Calculations on zinc-blende CdTe (space group F-43m) (+3.6% biaxial strain in the (001) plane) with Stillinger-Weber (force field) yield a V/N of 35.8 Å³/atom. In the lab, unstrained CdTe (F-43m) shows a volume of 34.01 Å³/atom (diffraction). With PET-OMAD-S (machine-learned potential), we obtain for trigonal InBSbP (space group P3m1) a V/N of 19.5 Å³/atom. With PBE, we obtain for B2 HfRu a V/N of 17.0 Å³/atom. Experimentally, HfRu (Pm-3m) has a volume of 16.77 Å³/atom (diffraction). Calculations on antifluorite Li2S (space group Fm-3m) with PBE yield a V/N of 15.4 Å³/atom. When Li2S (Fm-3m) is measured, the volume is 15.62 Å³/atom (diffraction). Calculations on monoclinic Y2C2S (space group C2/m) with PBEsol yield a V/N of 16.3 Å³/atom. With r2SCAN, we obtain for orthorhombic Pd3In2 (space group Pnma) a V/N of 18.2 Å³/atom. With PBE, we obtain for shandite-type Rh3Sn2S2 a V/N of 18.1 Å³/atom. With PBEsol, we obtain for monoclinic Pt4SiGe3 (space group Pm) (+0.5% isotropic strain within the (100) plane) a V/N of 15.9 Å³/atom. With rev-vdW-DF2, we obtain for trigonal Hf2ZrTiSe8 (space group P-3m1) (+1.2% isotropic strain within the (0001) plane) a V/N of 24.6 Å³/atom. With SevenNet-l3i5 (machine-learned potential), we obtain for InSc2N3 (space group I-4m2) a V/N of 15.1 Å³/atom. Calculations on hexagonal ScC2 (space group P6/mmm) with r2SCAN+D3(BJ) yield a V/N of 8.2 Å³/atom. With HSE06, we obtain for trigonal Tl2WO4 (space group P-3m1) a V/N of 21.1 Å³/atom. With r2SCAN+U, we obtain for HgCoO2 (space group P2/m) a V/N of 14.2 Å³/atom. With r2SCAN+rVV10, we obtain for rhombohedral RbBr3 (space group R-3m) a V/N of 50.7 Å³/atom. Calculations on Na2CaPbO4 (space group P2/c) with r2SCAN yield a V/N of 13.4 Å³/atom. With r2SCAN+rVV10, we obtain for hexagonal BaHgSn (space group P63mc) a V/N of 33.3 Å³/atom. Experiment gives BaHgSn (P63/mmc) a volume of 33.17 Å³/atom (diffraction). With r2SCAN, we obtain for cubic BaRhH8 (space group Fm-3m) a V/N of 8.9 Å³/atom. Calculations on cubic LiV2O4 (space group Fd-3m) with r2SCAN+U yield a V/N of 10.0 Å³/atom. In the lab, it shows a volume of 10.00 Å³/atom (295 K, diffraction). With r2SCAN, we obtain for quartz-type GeO2 a V/N of 13.6 Å³/atom. In the lab, it shows a volume of 13.53 Å³/atom (diffraction). With r2SCAN, we obtain for RuIrGeV (space group P4mm) a V/N of 13.7 Å³/atom. Calculations on rhombohedral Li2BaCu2Si2 (space group R-3m) with r2SCAN yield a V/N of 18.9 Å³/atom. Calculations on cubic Sc3AlO (space group Pm-3m) with r2SCAN yield a V/N of 16.7 Å³/atom. With r2SCAN+D4, we obtain for triclinic Si3Br7 (space group P-1) a V/N of 30.9 Å³/atom. With r2SCAN, we obtain for triclinic K2SiTe3 (space group P-1) a V/N of 38.6 Å³/atom.